Calculated properties

We ran r2SCAN+U+rVV10 on triclinic C₆H₁₂K₂MnN₈O₁₆ (P-1) and found that its mean Bader charge (K) is 0.89 e, its mean Bader charge (Mn) is 1.62 e, its mean Bader charge (C) is 0.89 e, its mean Bader charge (O) is -0.91 e, its mean Bader charge (N) is -0.21 e and its mean Bader charge (H) is 0.63 e.

When a Si-on-S antisite (Si(S)) in tetragonal Ag₂BeSiS₄ (I-4) is calculated with r2SCAN with HSE06 band edges (remark: further charges may be stable), the unpaired electrons (charge +4) is 0.00, the unpaired electrons (charge +1) is 1, the unpaired electrons (charge -1) is 1 and the unpaired electrons (charge -2) is 0.00.

We ran r2SCAN on monoclinic Na₂MgSiO₄ (Pc) and found that its strongest infrared line is 903 cm-1, its strongest infrared line's intensity is 684 km/mol, its total infrared intensity is 3688 km/mol and its highest polar longitudinal frequency is 996 cm-1.

When tetragonal CaAu₂F₈ (P4/mcc) is calculated with r2SCAN, the highest phonon frequency is 644 cm-1, the mean phonon frequency is 274 cm-1, the Debye temperature of the mean phonon frequency is 525 K, the widest phonon gap is 221 cm-1, the zero point energy is 50.9 meV/atom and the isochoric specific heat at 298 K is 0.391 J/(g K).

We ran r2SCAN+rVV10 on tetragonal CaSnSe₂ (P4/mmm) and found that its absorption of a small sphere in water (400 to 700 nm) is 16 μm²/μm³ and its absorption of a small sphere in water (700 to 1350 nm) is 3.0 μm²/μm³.

We ran r2SCAN on rhombohedral V₂PtN (R-3m) (remark: The state that began with all its spins parallel has lost its moments, and lies 5.4 meV per spin above this order in r2SCAN, which is far less than parallel spins do in the model. So its spins don't follow the model, and none of these values can be relied on) and found that its mean field temperature is 243 K and its magnon bandwidth is 186 meV.

When monoclinic Be₂Si₂AsP₃ (C2) (at 600 K) is calculated with r2SCAN, the lattice thermal conductivity (a) is 34 W/(m K), the lattice thermal conductivity (b) is 33 W/(m K) and the lattice thermal conductivity (c) is 34 W/(m K).

When tetragonal mercury telluride (P4₂/mnm) is calculated with r2SCAN, the volume is 37.5 Å³ per atom. Experiment gives HgTe (F-43m) a volume of 33.70 Å³/atom (diffraction).